## LiHfNO (Pmmn)
HSE06 results
calculated bandgap energy: 3.16 eV

## Ca₂InBiSb (P2₁/m)
r2SCAN+rVV10 results
Sb 5p PDOS at E_F (states/eV/Sb atom): 0.040

## Ti4CN3 (Pm-3m), (100) surface
r2SCAN results
surface energy σ: 1.52 J/m2

## ZnO (zinc oxide) (R3m)
r2SCAN results
remark: doubtful
static relative permittivity: 9.1
measured: ZnO (P63mc): static permittivity = 9 (300 K, bulk material)

## K₄Np₃VS₈ (R3̄m)
r2SCAN+rVV10 results
magnetic polarization J: 0.40 T
spin polarization of the density of states at the Fermi level: 100 %

## Hf₈N₅ (P4̄m2)
r2SCAN results
net magnetic moment μ: 0.00 μ_B/atom

## MnAg2Ga (P4/mmm)
PBEsol results
crystal density: 9.147 g/cm^3
mean nearest-neighbour distance: 2.749 angstrom
a-axis length: 3.887 angstrom
lattice parameter c: 4.090 angstrom
average distance from the Ag site to its 12 nearest neighbors: 2.797 angstrom

## NbNiAs (Pnma)
r2SCAN results
absorption cross section per particle volume (C_abs/V) for a small sphere immersed in water, 400 to 700 nm: 12 μm²/μm³
absorption cross section per particle volume (C_abs/V) for a small sphere immersed in water, 700 to 1350 nm: 4.9 μm²/μm³

## MnIn₂Cr₂S₆ (C2/m)
r2SCAN results
number of electrons in occupied 3d states per Mn atom: 5.3
mean energy of the filled manganese 3d states measured from the Fermi level: -3.67 eV
number of electrons in occupied 5s states per In atom: 1.2
mean energy of the filled indium 5s states measured from the Fermi level: -5.28 eV
number of electrons in occupied 5p states per In atom: 1.4
number of electrons in occupied 3d states per Cr atom: 4.7

## Li₈Ba₄Fe₄Al₄As₁₁P (Cmm2), double counting: fixed, bands: r2scan, kelvin: 600
r2SCAN+DMFT at 600 K with a fixed double counting results
DMFT magnetic-ion character of the band-edge states (lesser of the two edge values, 0 if there is no gap or a broad band defines it): 0.00 %

## Ti₂TaCu (P4/mmm)
r2SCAN results
interband part of Im ε(ω) at a photon energy of 0.5 eV: 77
interband part of Im ε(ω) at a photon energy of 0.75 eV: 50
interband part of Im ε(ω) at a photon energy of 1 eV: 41
interband part of Im ε(ω) at a photon energy of 1.25 eV: 39
interband part of Im ε(ω) at a photon energy of 1.5 eV: 36
interband part of Im ε(ω) at a photon energy of 2 eV: 20

## alpha-manganese arsenide, (101̄2) face
r2SCAN results
work function Φ: 4.45 eV

## Zn2TeSe (I-42d), Li on Zn's site
HSE06 results
E(0/−) - E_VBM: 0.06 eV
E_CBM - E(0/−): 2.23 eV

## CuAlP₂S₆ (R3), calculated at 300 K
r2SCAN+rVV10 results
median group speed of heat-carrying modes in the direction of best heat conduction: 3.2 km s⁻¹
median lifetime of phonons carrying heat along the best-conducting direction: 18 ps

## NZP-type RbZr₂(AsO₄)₃
r2SCAN shifted to the HSE06 gap results
lowest photon energy with direct absorption coefficient α_dir ≥ 1 μm⁻¹: 6.62 eV
calculated offset of the absorption onset above the band gap: 0.15 eV
lowest photon energy with direct absorption coefficient α_dir ≥ 10 μm⁻¹: 6.76 eV
optical absorption coefficient for vertical transitions at a wavelength of 589 nm: 0.00 per μm
theoretical maximum power conversion efficiency of a 0.5 μm thick solar cell from direct absorption: 0.0 %

## NaPdPu₂S₄ (Cmcm)
r2SCAN results
magnetic polarization J: 0.58 T
spin polarization of the density of states at the Fermi level: 91 %

## NaSbS₂ (sodium antimony disulfide) (C2/m)
HSE06+D3 results
calculated E_g^dir: 0.64 eV
calculated band gap in the presence of spin-orbit coupling: 0.62 eV
crystal density: 4.01 g/cm^3
energy above the convex hull of competing phases: 19 meV/atom
measured: NaSbS2 (alloy, Fm-3m): smallest direct gap = 2.0 eV (film, optical absorption); NaSbS2 (monoclinic, C2/c): band gap = 1.73 eV (powder, 300 K, UV-Vis diffuse reflectance); NaSbS2 (β, NaCl type, high-temperature modification, Fm-3m): density = 3.54 g/cm³ (directly measured, not X-ray density)

## Ba₂CaWN₄ (Fddd)
r2SCAN results
highest phonon frequency ω_max: 912 1/cm
average phonon frequency ⟨ω⟩: 295 1/cm
Debye temperature from the mean phonon frequency: 566 K
widest phononic band gap: 254 1/cm
vibrational energy at 0 K: 54.8 meV/atom
isochoric specific heat capacity (298 K): 0.293 kJ/(kg K)

## Zn₃MnFe₈O₁₆ (P4̄m2), calculated at 300 K
r2SCAN+U results
κ_ph ∥ a: 18 W/(m K)
lattice contribution to the b-axis thermal conductivity: 18 W/(m K)
lattice thermal conductivity along the c axis: 18 W/(m K)

## HfPdZn₄ (P4/mmm), neutral palladium-on-zinc antisite defect (8-fold site), 24-atom host supercell, chemical potentials taken from the elemental phases
r2SCAN+SOC results
E_f: -0.37 eV

## Li₂CN₂ (lithium cyanamide) (I4/mmm), copper dopant on a lithium site
HSE06 results
E(+/0) - E_VBM: 0.73 eV
E_CBM - E(+/0): 4.16 eV

## Pt₅Au₃ (R3̄m)
r2SCAN results
remark: doubtful
electronic density of states near the Fermi level (within about 0.2 eV): 0.810 states/eV per atom

## SiAsH (Pm)
r2SCAN results
band gap E_g neglecting spin-orbit coupling (r2SCAN): 1.82 eV

## Ti₁₅MnC₈ (R3m), double counting: fixed, bands: r2scan, kelvin: 600
r2SCAN+DMFT at 600 K with a fixed double counting, paramagnetic results
E_g (DMFT, paramagnetic): 0.0 eV
m*/m_DFT from DMFT: 1.23
largest long-time local moment (z component, paramagnetic DMFT): 0.70 Bohr magnetons
largest equal-time local moment ⟨m_z²⟩^(1/2) from dynamical mean-field theory (DMFT): 2.09 Bohr magnetons